Simulation summary

When MgCdO₂ in R3m, #160 is calculated with DFT-HSE06, the computed band gap is 2.17 eV.
We ran DFT-HSE06 on Rb₃NaOs₂O₈ in P3̄m1, #164 and found that its computed band gap is 2.45 eV.
When Mo₃MnRu₂ in P4/mmm, #123 is calculated with DFT-HSE06, the computed band gap is 0.00 eV.
When HfNbSn in I4mm, #107 is calculated with DFT-HSE06, the computed band gap is 0.00 eV.
We ran DFT-HSE06 on InGeSe in R3̄m, #166 and found that its computed band gap is 0.75 eV.
When LaAg₅S₄ in C2/m, #12 is calculated with DFT-HSE06, the computed band gap is 1.11 eV.
We ran r²SCANh on PtTl₂F₆ in P3̄m1, #164 (uniaxial strain ∥ [11̄00]: +1.5%) and found that its computed band gap is 3.54 eV.
When ScCl in R-3m is calculated with r²SCAN+rVV10, the computed band gap is 0.00 eV.
When Mg2Au5Al in Pbam is calculated with DFT-r2SCAN, the computed band gap is 0.00 eV.
We ran DFT-r2SCAN on ScCrRh4In2 in P4/mmm and found that its computed band gap is 0.00 eV.
When CdReF₆ in R3̄, #148 is calculated with DFT-HSE06, the computed band gap is 3.98 eV.
When GaHTe in Cm, #8 is calculated with r²SCAN+rVV10, the computed band gap is 1.57 eV.
When As₂O₃F₄ in C2/c, #15 is calculated with DFT-HSE06, the computed band gap is 4.45 eV.
When Pb₄GeS₄Se in R3m, #160 (lattice fixed to that of Pb₄SnS₄Se) is calculated with DFT-HSE06, the computed band gap is 1.01 eV.
We ran DFT-HSE06 on NpPu3S4 in Pm-3m and found that its computed band gap is 0.00 eV.
We ran DFT-r2SCAN on Zr₄Pt in I4/m, #87 and found that its computed band gap is 0.00 eV.
We ran WC on TaNO in C2/m, #12 (+1.6% (100) biaxial strain, out-of-plane dimension fixed) and found that its computed band gap is 2.03 eV. Measurements on unstrained TaNO (C2/m) find a band gap of 2.03 eV (powder, optical).
We ran TASK on InAlN2 in P3m1 (-0.75% uniaxial strain along [0001]) and found that its computed band gap is 1.56 eV. Measurements on Al0.5In0.5N (alloy, wurtzite, P63mc) find an optical gap of 2.56 eV (film, sputtered on sapphire, degenerate n-type 10^20-10^21 cm-3, Burstein-Moss shifted).
We ran DFT-HSE06 on BaMn2AsN2 in P-1 and found that its computed band gap is 0.62 eV.
When AuCoO₂ in P6₃/mmc, #194 (uniaxial strain ∥ [0001]: -0.75%) is calculated with HISS+SOC, the computed band gap is 1.71 eV.
We ran DFT-HSE06 on defect chalcopyrite MnGa₂Se₄ (-3.6% (001) biaxial strain, out-of-plane dimension fixed) and found that its computed band gap is 2.41 eV. When unstrained MnGa2Se4 (defective chalcopyrite, I-4) is measured, the band gap is 2.67 eV (single crystal, 0 K, temperature-dependent optical absorption).
When GaAlB₂N₄ in R3m, #160 ((0001)-plane biaxial strain: +2%) is calculated with DFT-HSE06, the computed band gap is 4.18 eV.
We ran DD-r²SCANH on CaHOF in R3m, #160 and found that its computed band gap is 9.63 eV.
When K₂PbSTe in P2₁/m, #11 is calculated with DFT-HSE06, the computed band gap is 1.66 eV.
We ran DFT-HSE06 on Sr2HoBiO6 in P21/c (remark: 4f levels left out) and found that its computed band gap is 3.77 eV.
When zinc-blende CdSe (uniaxial strain ∥ [111]: -1.5%) is calculated with MN15, the computed band gap is 2.44 eV. As measured, unstrained CdSe (sphalerite, F-43m) has a band gap of 1.7 eV (300 K, direct).
When a random alloy of LaCu0.5Ga0.5O3 in R-3c is calculated with DFT-HSE06 (remark: The cell didn't keep the structure that is given, since the atoms of one kind of site moved 0.19 Å together, so its values are those of a distorted form), the computed band gap is 1.99 eV.
We ran DFT-HSE06 on K₂Al(CO₃)(PO₄) in P2₁/m, #11 and found that its computed band gap is 6.94 eV.
We ran r²SCAN+U on Ba₂CaCuSb₂F₁₄ in C2/c, #15 and found that its computed band gap is 2.55 eV.
We ran DFT-HSE06 on a statistically disordered mixed crystal of PbₓCa₁₋ₓSe (x = 0.756) in Fm3̄m, #225 and found that its computed band gap is 1.55 eV.
When Ca₁₂Co₇ScO₂₄ in C2, #5 is calculated with DFT-HSE06, the computed band gap is 2.10 eV.
We ran DFT-r2SCAN on MnFe₅B₃ in Fmmm, #69 and found that its computed band gap is 0.00 eV.